Simulation summary

HfVMn (space group Imma) / r2SCAN / closest V–V contact distance: 2.55 Å / dNN(V–Mn): 2.56 Å / dNN(Hf–V): 2.97 Å
TlAg2PdF8 (space group Cmmm) / HSE06 / largest unsigned sphere-projected magnetic moment among palladium sites: 0.67 μB
Heusler Co2NbAl / r²SCAN+rVV10 / highest magnetic moment on any atom: 1.19 μB / μ_0M_s: 0.45 T / absolute spin polarisation at the Fermi level: 100 % / FM stabilisation energy against the most favourable competing order: 127 meV per magnetic atom; vs lab value: ordered moment = 0.67 μB (for Co), saturation moment per atom = 0.338 μB (at 4.2 or 5 K)
K2PtS2 (space group Immm), at 300 K / r2SCAN / frequency below which phonons contribute 50% of κL in 100 nm grains: 74 cm^-1 / frequency below which phonons contribute 90% of κL in 100 nm grains: 143 cm^-1